Compound	Space group	System	Functional	Remark	Result	experiment
iron cobalt ruthenium germanide FeCoRuGe	No. 166	2 + 2 superlattice	PET-OMat-S (machine-learned potential)	-	formation energy -0.1 eV per atom	-
Al3BN4	No. 8	-	r²SCAN	-	switching barrier upper bound 389 meV/atom; ideal switching field upper bound 127 MV/cm; non-polar reference's energy above the crystal 338 meV/atom	-
palladium platinum fluoride PdPtF6	No. 14	-	r²SCAN	-	effective density of valence states at 300 K 8.3e+19 per cm³; distance to the next valence band of its spin 0.00 eV; distance to the valence top of the other spin 0.18 eV	-
Mg2Rh3Zn	Cmmm	(010) surface, ending in MgRh over RhZn	r²SCAN	-	work function 4.3 eV	-
monoclinic NdS2 (011) deposited on monoclinic VS4 (11-1)	-	-	r2SCAN+rVV10 with HSE06 band edges	4f levels left out	valence offset (film less substrate) 0.83 eV; conduction offset (film less substrate) 0.29 eV	-
La6Ge2BiSe3	No. 12	-	r2SCAN+rVV10	-	states at the Fermi level 0.23 per eV per atom	-
MAX-phase Ti2AlN (0001) deposited on tetragonal CuBSe2 (110)	-	-	r2SCAN+rVV10	this method failed a lab check: work of separation	work of separation 2.89 J/m²	-
Ca4Sb2Te	No. 122	-	r2SCAN+rVV10	-	shear modulus 27 GPa; Young's modulus 66 GPa	-
Ba-Cu-Sn compound BaCuSn2	No. 63	-	r²SCAN	-	states at Fermi level with spin-orbit coupling 0.31 per eV per atom	-
Bi2Zr2O7	P21	-	r²SCAN	-	energy above hull 62 meV/atom; cohesive energy 5.82 eV/atom; density 7.46 g/cm³; formation energy with spin-orbit coupling -2.475 eV/atom	-
zinc-blende ZnS	-	-	r²SCAN	-	volume 20 Å³ per atom	volume = 20.51 Å³/atom (diffraction)
Pt-Cu compound Pt5Cu	No. 123	-	r²SCAN	-	volume 15 Å³ per atom	-
Ba-Mg-Pd-Ga compound BaMgPd2Ga2	No. 164	-	r²SCAN	-	interband ε2 (3 eV) 4.7; interband ε2 (5 eV) 5.7	-
Zn2BeSe2Te	No. 156	-	GGA-PBEsol	-	volume 22 Å³ per atom	-
Na-Al compound Na5Al2	No. 166	-	SevenNet-0 (machine-learned potential)	without LO-TO splitting	highest zone-center phonon frequency 208 cm⁻¹	-
ScAgGe	Pnma	-	r²SCAN	-	interband ε2 (3 eV) 16; interband ε2 (5 eV) 7.7	-
lanthanum copper silicide LaCu2Si	No. 194	-	r²SCAN	-	unscreened plasma energy of free electrons 4.15 eV; least unscreened plasma energy over polarisations 3.30 eV; lowest plasmon 13.13 eV; plasmonic quality −ε1/ε2 at 633 nm 0.02; sunlight absorbed by an opaque piece 45 %; daylight through a 10 nm film 29 %	-
titanium platinum antimonide Ti10PtSb5	No. 97	-	r²SCAN	-	calculated band gap 0.0 eV	-
rubidium sodium calcium fluoride Rb2NaCaF6	No. 225	-	r²SCAN	-	formation energy -3.0 eV per atom	-
delafossite AgInO2	R-3m	interstitial Ag, in equilibrium with the phases into which the crystal would decompose	r2SCAN with HSE06 band edges	-	formation energy with Fermi level in mid gap 1.13 eV	-
anti-ThCr2Si2-type La2BiO2 (101) deposited on 1T'-MoTe2 (001)	-	-	r2SCAN+rVV10	-	work of separation 0.663 J/m²; shortest distance across 3.10 Å; contact potential -2.99 eV	-
anatase TiO2	-	-	r²SCAN	-	elastic constant C33 208.4 GPa; elastic constant C44 50.72 GPa; Poisson's ratio (Hill average) 0.355; longitudinal speed of sound in a polycrystal 8.541 km/s; transverse speed of sound in a polycrystal 4.043 km/s; elastic Debye temperature 600.8 K	TiO2 (phase not stated): Poisson's ratio = 0.268 (single crystal); TiO2 (rutile, P42/mnm): longitudinal speed of sound = 9400 m/s (average value), transverse speed of sound = 5.14 km/s (polycrystal, Hill average from single-crystal data); TiO2 (tetragonal): Debye temperature = 758 K (4 K)
Zn4Cu5Te3O18	No. 15	-	r²SCAN	-	bulk modulus 135 GPa	-
Li2Sc2PdPtAl2	P-4m2	-	r²SCAN	-	states at the Fermi level 0.73 per eV per atom	-